Computed values

## tetragonal V4Mo3Al in P4/mmm
r2SCAN+DMFT at 600 K with a fixed double counting, paramagnetic results
paramagnet's gap by DMFT: 0.0 eV
mass enhancement by DMFT: 1.20
electronic heat capacity coefficient γ by DMFT, per formula unit: 12.2 mJ/(mol K²)
largest instantaneous local moment along one axis by DMFT: 1.81 μB
paramagnet's largest lasting local moment along one axis by DMFT: 0.10 μB

## orthorhombic Ba2InGaO5 in Imma, V_In center
r2SCAN with HSE06 band edges results
zero phonon line (electron capture at charge -2): 1.83 eV
relaxation energy (electron capture at charge -2): 0.89 eV
mean phonon energy (electron capture at charge -2): 45 meV
lower bound on the Huang Rhys factor (electron capture at charge -2): 19.7
classical barrier to nonradiative capture (electron capture at charge -2): 0.25 eV
emission peak if radiative (electron capture at charge -2): 0.94 eV

## monoclinic InGaZnO4 in P2/m, F_i–Si_Ga pair, ordered alloy phase
PBE0 results
remark: Si_Ga–F_i can rearrange into a lower defect; F_i can rearrange into a lower defect
binding energy (positive if they attract) (Si_Ga(+1) + F_i(0) → Si_Ga–F_i(+1)): 0.02 eV

## AlGaN2(100) [wurtzite (11-20)] on an InGaN2(010) [wurtzite (10-10)] substrate
r2SCAN+rVV10 with HSE06 band edges results
valence offset (film less substrate): -0.356 eV
conduction offset (film less substrate): 2.44 eV

## PdAu2Al6 in Immm, (001) surface, 12.6 Å film
HSEsol+SOC results
density of states within about 0.2 eV of the Fermi level: 0.324 states/eV per atom

## tetragonal MnRh5S in P4/mmm
r2SCAN results
permittivity at 633 nm (ε1): -4.7
permittivity at 633 nm (ε2): 22

## akermanite Ca2MgSi2O7
BEEF-vdW results
volume: 13.2 Å³ per atom
measured: volume 12.93 Å³/atom (diffraction)

## BaSiO3(001) covered by CaF2(110)
r2SCAN+rVV10 results
work of separation: 0.98 J/m²
shortest distance across: 2.26 Å
interface dipole: -0.06 eV

## monoclinic LaYO2Se in P2_1/m
r2SCAN results
electron Frohlich coupling: 2.61
electron polaron binding: 112 meV
electron polaron mass: 1.6 m_e
hole Frohlich coupling: 2.70
hole polaron binding: 118 meV
hole polaron mass: 1.9 m_e

## rhombohedral Fe2Be3B in R-3m
r2SCAN results
net magnetic moment: 0.76 μB per atom

## rhombohedral Sc4Pd2AgGa in R-3m
r2SCAN results
reflectance (450 nm): 31 %
reflectance (550 nm): 34 %
reflectance (633 nm): 44 %
reflectance (650 nm): 46 %

## spinel CuRh2S4 in Fd-3m
r2SCAN+rVV10 results
net magnetic moment: 0.00 μB per atom

## TeO2(100) covered by W2C(010)
r2SCAN+rVV10 results
remark: this method failed a lab check: work of separation
work of separation: 3.39 J/m²

## orthorhombic YPtGe2 in Immm
r2SCAN+SOC results
remark: The undoped crystal's own electrons and holes change the coefficient by 10 μV/K or more up to 10²¹ per cm³ at 300 K, up to 10²¹ at 600 K and up to 10²¹ at 900 K, and the second set's often at heavier doping and lower temperature too. Those values hang on the overlap, and on giving electrons and holes the same relaxation time. HSE06 gives these bands no gap
undoped Seebeck coefficient (a, 300 K): 8 μV/K
undoped Seebeck coefficient (a, 600 K): 14 μV/K
undoped Seebeck coefficient (a, 900 K): 19 μV/K
undoped Seebeck coefficient (b, 300 K): 8 μV/K
undoped Seebeck coefficient (b, 600 K): 8 μV/K
undoped Seebeck coefficient (b, 900 K): 7 μV/K

## monoclinic CuAsO4 in C2/m
r2SCAN+rVV10 results
bulk modulus: 52 GPa

## hexagonal RhZnIn2 in P6_3/mmc
r2SCAN results
bulk modulus: 114 GPa